Calculated properties

Task: estimate the DFT-PBEsol result for TlBiSe2 (space group I4/mcm).
Answer: lowest optical phonon at the zone centre (negative if imaginary) 18.72 cm⁻¹

Q: What does r2SCAN+rVV10 give for the sodium beryllium arsenide Na4BeAs2 (space group R-3m)?
A: The formation energy is -0.51 eV per atom.

Q: What does BLYP give for RbO3Br (space group R3m) (+0.5% biaxial strain in the (0001) plane) (remark: doubtful: it relaxed to a cell whose proportions differ from the given one's by over 8%)?
A: The volume is 20.7 Å³ per atom.

Task: estimate the DFT-r2SCAN result for double perovskite Rb2AgSbCl6.
Answer: formation energy -1.47 eV per atom

Task: estimate the DFT-PBEsol result for ordered W0.5Mo0.5N (space group Pmm2).
Answer: bulk modulus 387 GPa

Task: estimate the r2SCAN+rVV10 result for Rb2UBr6 (space group I4/mmm).
Answer: density 4.63 g/cm³ and cohesive energy 3.65 eV/atom

Q: What does DFT-HSE06 give for SbIF2 (space group Amm2)?
A: The calculated least direct gap is 1.19 eV.

Q: What does PBEsol, Reuss's bound at 300 K give for SrMgTl2 (space group Fm-3m)?
A: The Reuss bulk modulus at 300 K by PBEsol is 32.5 GPa.

Q: What does r2SCANh give for K2PtBi2 intermetallic (space group Cmcm)?
A: The calculated band gap is 0.45 eV.

Task: estimate the r2SCAN+rVV10 result for Ba4P2O (space group I4mm).
Answer: density 4.76 g/cm³, energy above competing phases 9 meV/atom and cohesive energy 4.41 eV/atom

Q: What does DFT-HSE06 give for Na4SrBi2 intermetallic (space group R-3m)?
A: The calculated least direct gap is 0.49 eV.

Q: What does DFT-PBEsol give for HfPtSi (space group F-43m) (-1.5% biaxial strain in the (111) plane)?
A: The longitudinal speed of sound in a polycrystal is 4.813 km/s, the transverse speed of sound in a polycrystal is 2.424 km/s and the elastic Debye temperature is 308.0 K.

As measured, MgAl2S4 (Pnma) has a band gap of 4.33 eV (single crystal, 13 K, optical absorption).
Task: estimate the evGW0 result for MgAl2S4 (space group Pc).
Answer: calculated band gap 5.74 eV

Task: estimate the rev-vdW-DF2 result for ordered Si0.5Ge0.25Sn0.25 (space group Pmm2) (+2.25% isotropic strain within the (001) plane).
Answer: lowest optical phonon at the zone centre (negative if imaginary) 74.96 cm⁻¹

Q: What does r2SCAN+rVV10 give for the silver bismuth fluoride Ag2BiF7 (space group C2/c)?
A: The volume is 16.1 Å³ per atom.

In the lab, SnSe (Pnma) shows a formation enthalpy of -94.1 kJ/mol (298 K).
Q: What does r2SCAN+rVV10 give for tin selenide (SnSe) (space group P6_3mc)?
A: The formation energy is -0.40 eV per atom.